Computed values

r2SCAN meta-GGA gives orthorhombic Al4Au4Pd3 (space group Immm) an interband ε_2 averaged over 800–2500 nm of 38.
rSCAN gives trigonal CrSrF6 (space group P312) a direction-averaged hole mass m_h (harmonic mean) of 6.410 m_e and a maximum local spin moment of 1.922 μB.
HSE06 + SOC gives holes in CsAsF6 (space group R-3) (remark: The holes are so heavy that they may hop rather than move in bands, which the calculation assumes) a thermopower at 600 K for a doping level of 1e+18 cm⁻³ of 930 μV/K, a thermopower at 600 K for a doping level of 1e+19 cm⁻³ of 732 μV/K, a thermopower at 600 K for a doping level of 1e+20 cm⁻³ of 534 μV/K and a thermopower at 600 K for a doping level of 1e+21 cm⁻³ of 335 μV/K.
r2SCAN+U gives monoclinic NaCaMn2H2P3O12 (space group C2/c) (at 300 K) a κ_lat of 2.4 W/(m K), a monoisotopic lattice thermal conductivity of 2.4 W/(m K), a lattice thermal conductivity of a polycrystal with 100 nm grains of 2.0 W/(m K), a lattice thermal diffusivity of 1.0 mm²/s, an isochoric volumetric heat capacity of 2.33 MJ/(m³ K) and a heat-capacity-weighted anharmonic linewidth-to-frequency ratio in percent of 2.9.
r2SCAN+rVV10 predicts that bilayer BiSe2 has a normal interface stiffness (K_nn) of 50.7 GPa/nm, a shear stiffness K_s of 13.0 GPa/nm and an interlayer gap d_gap (nucleus to nucleus) of 1.80 angstrom.
HSE06 hybrid DFT predicts that the point defect N_i in monoclinic Ga7BN8 (space group Cm) (remark: further charges may be stable) has a charge-state transition level (3+/2+) referenced to the VBM of 0.25 eV, a charge-state transition level (3+/2+) under the CBM of 3.18 eV, a charge-state transition level (2+/+) referenced to the VBM of 1.07 eV, a charge-state transition level (2+/+) under the CBM of 2.36 eV, a charge-state transition level (+/0) referenced to the VBM of 1.17 eV and a charge-state transition level (+/0) under the CBM of 2.26 eV.
r2SCAN with HSE06 band edges predicts that Mg vacancy in wolframite-type MgWO4 (space group P2/c) (remark: further charges may be stable) has an unpaired electron count at charge +4 of 0.00, an unpaired electron count at charge +3 of 1, an unpaired electron count at charge +2 of 2, an unpaired electron count at charge -1 of 1 and an unpaired electron count at charge -2 of 0.00.
PET-OMat-S (machine-learned potential) gives cubic YOF (space group F-43m) a volume per atom of 13.2 Å³ per atom. In the lab, YOF (R-3m) shows a volume of 13.10 Å³/atom (diffraction).
r2SCAN with HSE06 band edges predicts that the point defect F_O in orthorhombic VMgAgO4 (space group Pnma) (site 4c at 0.38 0.25 0.71, in equilibrium with the phases into which the crystal would decompose) (remark: further charges may be stable) has a ΔH_f (E_F = E_VBM + E_g/2) of 1.39 eV.
r2SCAN meta-GGA predicts that monoclinic GaInSSe2 (space group Cc) has an average electronic part of the relative permittivity of 5.005 and a long-wavelength index of refraction (isotropic average) of 2.237.
r2SCAN+rVV10 gives orthorhombic SnGe3Se4 (space group Pmn2_1) a Bader volume averaged over Sn sites of 30.9 Å3, a Bader volume averaged over Ge sites of 25.6 Å3 and a Bader volume averaged over Se sites of 33.1 Å3.
r2SCAN meta-GGA gives monoclinic TaU2Na3N6 (space group C2/m) an E_hull of 10 meV/atom, a cohesive energy of the solid of 5.45 eV/atom, a crystallographic density D_x of 8.06 g/cm3 and a formation energy with SOC of -1.237 eV/atom.
r2SCAN+rVV10 gives monoclinic ZnSrSb (space group C2/m) (at 300 K) a κ_lat of 2.3 W/(m K), a monoisotopic lattice thermal conductivity of 2.3 W/(m K), a lattice thermal conductivity of a polycrystal with 100 nm grains of 1.6 W/(m K), a lattice thermal diffusivity of 1.7 mm²/s, an isochoric volumetric heat capacity of 1.39 MJ/(m³ K) and a heat-capacity-weighted anharmonic linewidth-to-frequency ratio in percent of 2.1.
HSE06 hybrid DFT gives 3R-CuLaO2 (+1.2% biaxial strain in the (0001) plane) an a-axis length of 3.881 angstrom, a cell length c of 16.89 angstrom, a crystallographic density D_x of 5.301 g/cm3, an avg. NN distance r_NN of 1.969 angstrom, a min. La–1NN distance of 2.457 angstrom and a longest center-to-vertex distance in the La coordination polyhedron of 2.457 angstrom. As measured, unstrained CuLaO2 (delafossite, R-3m) has a = 3.833, c = 17.092 Å.
r2SCAN+rVV10 gives Li3As(0001) grown on CaGeN2(110) a work of interfacial separation of 1.14 J/m2, a shortest film–substrate distance of 1.84 angstrom and an interfacial dipole shift of -0.203 eV.
r2SCAN+rVV10 predicts that monoclinic La2OBr3 (space group C2/m) has a 5d orbital population per La atom (occupied states) of 1.5, a barycentre of the filled part of the La 5d band referenced to the valence band edge E_v of -4.11 eV, a 4f orbital population per La atom (occupied states) of 0.2, a barycentre of the filled part of the La 4f band referenced to the valence band edge E_v of -3.50 eV, a 2p orbital population per O atom (occupied states) of 4.7 and a barycentre of the filled part of the O 2p band referenced to the valence band edge E_v of -4.93 eV.
r2SCAN+U predicts that tetragonal FeBa2O3F (space group P4/nmm) (at 600 K) has a median group velocity v_g of the heat carriers in the direction of maximum thermal conductivity of 2.1 km/s and a median lifetime of heat-carrying phonons along the direction of highest thermal conductivity of 3.4 ps.
r2SCAN meta-GGA gives a-Ni56Si23Mo21 (remark: a learned potential made the glass) a harmonic phonon specific heat at 500 K of 0.403 J/(g K) and a harmonic phonon specific heat at 600 K of 0.408 J/(g K).
DFT (PBEsol) gives cubic AlSr2GeO6 (space group Fm-3m) a volume per atom of 10.9 Å³ per atom.
r2SCAN+rVV10 gives monoclinic Sc2BiCs3Te6 (space group C2/m) an E_hull of 5 meV/atom, a cohesive energy of the solid of 3.59 eV/atom, a crystallographic density D_x of 5.45 g/cm3 and a formation energy with SOC of -1.205 eV/atom.
r2SCAN meta-GGA predicts that triclinic W4Na2O13 (space group P-1) has an E_hull of 0.0 meV/atom, a cohesive energy of the solid of 6.07 eV/atom, a crystallographic density D_x of 6.27 g/cm3 and a formation energy with SOC of -2.321 eV/atom. In experiments on it, the formation enthalpy is -4311 kJ/mol.
r2SCAN+U gives MoSb4O12 (space group I4/mmm) an ab-plane hole mass of 6.5 m_e and a m_h* (∥ c) of 2.6 m_e.
AM05 gives orthorhombic Rb4IBr3F4 (space group Amm2) (remark: doubtful: it includes the strain energy of another functional's geometry) a formation energy of -1.80 eV/atom.
r2SCAN+rVV10 predicts that CuPN2(100) grown on K2S(111) has a shortest film–substrate distance of 2.09 angstrom and an interfacial dipole shift of 3.13 eV.
r2SCAN meta-GGA gives La3PuO4Cl4 (space group Pmm2) an electron effective mass m* of 11.00 m_e.
r2SCAN with HSE06 band edges gives the point defect P_S in orthorhombic Y4N2S3 (space group Pnnm) (site 4g at 0.3 0.8 0, in the growth that favours it most) a defect formation energy of the 0 charge state for E_F at the valence band edge of 1.88 eV and a defect formation energy of the -1 charge state for E_F at the valence band edge of 2.52 eV.
HSEsol gives orthorhombic Cu2LiNaBr4 (space group I222) (remark: doubtful: it relaxed to a cell whose proportions differ from the given one's by over 8%; without LO-TO splitting) an ω_max(Γ) of 321 cm-1.
r2SCAN meta-GGA predicts that CaIr2Si (space group I41/amd) has a formation energy of -0.83 eV/atom.
r2SCAN meta-GGA predicts that orthorhombic GaSnO4B (space group Pnma) (at 300 K) has a κ_lat of 5.4 W/(m K), a monoisotopic lattice thermal conductivity of 5.6 W/(m K), a lattice thermal conductivity of a polycrystal with 100 nm grains of 3.3 W/(m K), a lattice thermal diffusivity of 2.3 mm²/s, an isochoric volumetric heat capacity of 2.33 MJ/(m³ K) and a heat-capacity-weighted anharmonic linewidth-to-frequency ratio in percent of 1.9.
r2SCAN meta-GGA gives monoclinic Ir2CoLa8 (space group C2/m) an ε_2^inter(3 eV) of 9.6 and an ε_2^inter(5 eV) of 6.0.
HSE06 hybrid DFT predicts that cubic V2Mg3O8 (space group P4_332) has a calculated smallest direct gap of 5.19 eV, a crystallographic density D_x of 3.51 g/cm3 and a signed distance to the hull of all other phases (positive above) of 13 meV/atom. In experiments on V2Mg3O8 (Cmce), the optical gap is 3.85 eV (fundamental absorption boundary, optical absorption). In experiments on V2Mg3O8 (orthorhombic, Cmce), the density is 3.473 g/cm³ (calculated crystallographic density).
r2SCAN meta-GGA predicts that triclinic SrBaSi4O4N4 (space group P1) has a high-frequency dielectric constant of 3.38, an ionic dielectric constant of 7.34, an index of refraction of 1.84, a birefringence of 0.057, a reflectance R (hν < E_g) of 0.087 and an optical polarizability of 19.8 Å³ per formula unit.